crystal, space group, system, method, remark, calculated energy band gap [eV], expt.
AgSb2Se3Br, C2/m, -, r2SCAN+rVV10, -, 0.65, -
ordered Si₀.₅Sn₀.₅, #25, "(100) slab, H-terminated 14.9 Å slab", r²SCAN, -, 0.94, -
Th₂SbP₂, #129, -, rev-vdW-DF2, -, 0.00, -
ordered InAs₀.₇₅Sb₀.₂₅, #25, -, r2SCANh, "doubtful: the step to a band edge, which was taken from another method's bands, may not hold here", 0.00, -
NiLiH₂, #123, -, r²SCAN, -, 0.00, -
ScCsTe₂, #194, -, PBE, -, 0.91, -
α-ZrSi, #62, "(100) slab, 13.9 Å slab", LDA, -, 0.00, "bulk ZrSi (B27, Pnma): band gap = 0 eV (metallic, no gap)"
Mg4SnSi, P4/mmm, -, LDA, -, 0.00, -
Au₂HgO₄, #88, -, HSE06, -, 2.12, -
ordered Zr₀.₅Ti₀.₅As, #186, -, r²SCAN, -, 0.00, -
MgZnP, P-3m1, -, HSE06, -, 0.42, -
TaLa₂LiO₆, #14, -, r²SCAN, -, 4.47, -
PtS, P42/mmc, "(101) surface, 12.1 Å film", WC, -, 0.42, "PtS (tetragonal, B17, P42/mmc): band gap = 0.64 eV (polycrystal, thermal gap, p-type)"
NdTiTaO6, Pmc21, -, r²SCAN, 4f levels left out, 3.35, -
Sn2P2Se6, R-3, -, HSE06, -, 1.47, Sn2P2Se6 (Pc): band gap = 2.0 eV (77 K)
Zn₃K₂SiAs₄, #21, -, r²SCAN, -, 0.59, -
CrSI, #131, -, HSE06, -, 0.92, -
Be₄BO₄N, #160, -, PBE, -, 5.24, -
SnCdP₂ chalcopyrite, -, -, HSE06+D3, -, 1.37, "band gap = 1.23 eV (77 K, direct, A transition, photoluminescence)"
BaHfB₂O₆, #167, start: r²SCAN, GW (G₀W₀@r2SCAN), -, 7.64, -
Ba3PbS4, I4/mmm, -, evGW0, -, 2.95, -
Ga₄P₃SCl, #31, -, HSE06 with spin-orbit coupling, -, 2.55, -
GaB₂P₃, #119, -, PW91, -, 0.58, -
GaYN₂, #115, -, GW (G₀W₀@PBEsol), -, 1.28, -
ZnLi₄O₃, #44, -, r²SCAN, -, 3.68, -
Cd₂Th, #191, -, r²SCAN, -, 0.00, -
InNaSeTe, #12, "(100) slab, 12.0 Å slab", PBEsol, -, 1.60, -
Zr4CBi4, I4/mmm, -, SCAN, -, 0.00, -
ordered RbI₀.₅Br₀.₅, #123, -, HSEsol, -, 4.98, -
NaTiO₅P, #9, -, GW (G₀W₀@r2SCAN), -, 5.68, -
Li₅GeN₃, #12, -, HSE06, -, 3.82, -
LuTlS₂, #166, -, HSE06 with spin-orbit coupling, -, 1.57, -